Simulation summary

compound	symmetry	case	functional	result	measured
Ba₂FeO₆W	Fm-3m	+2% biaxial strain parallel to (001)	CHGNet 0.3.0 (machine-learned potential)	energy relative to the unstrained cell 0.761 meV/atom; mean in-plane stress, positive in tension 1.282 GPa	-
CdCs₂Se₄Zr	Fddd	-	DFT (r2SCAN)	density 4.28 g/cm³; cohesive energy 3.67 eV/atom	-
Y3GaSi	Pmc21	-	DFT (r2SCAN)	net moment 0.00 μB/atom	-
SnPoF6	Fm-3m	-	DFT (r2SCAN)	density 3.97 g/cm³; cohesive energy 3.62 eV/atom	-
AgCo₂Mo	P4/mmm	-	DFT (PBEsol)	lowest optical phonon at the zone centre (negative if imaginary) 78.10 cm⁻¹	-
MoAg	Pmma	-	DFT (PBE)	lowest optical phonon at the zone centre (negative if imaginary) -110.9 cm⁻¹	-
LiOH·H2O	P1	-	r2SCAN+rVV10	volume 7.4 Å³/atom	LiH3O2 (C2/m): volume = 7.59 Å³/atom (diffraction)
Bi₂InKO₆	R3	-	DFT (r2SCAN)	net moment 0.00 μB/atom	-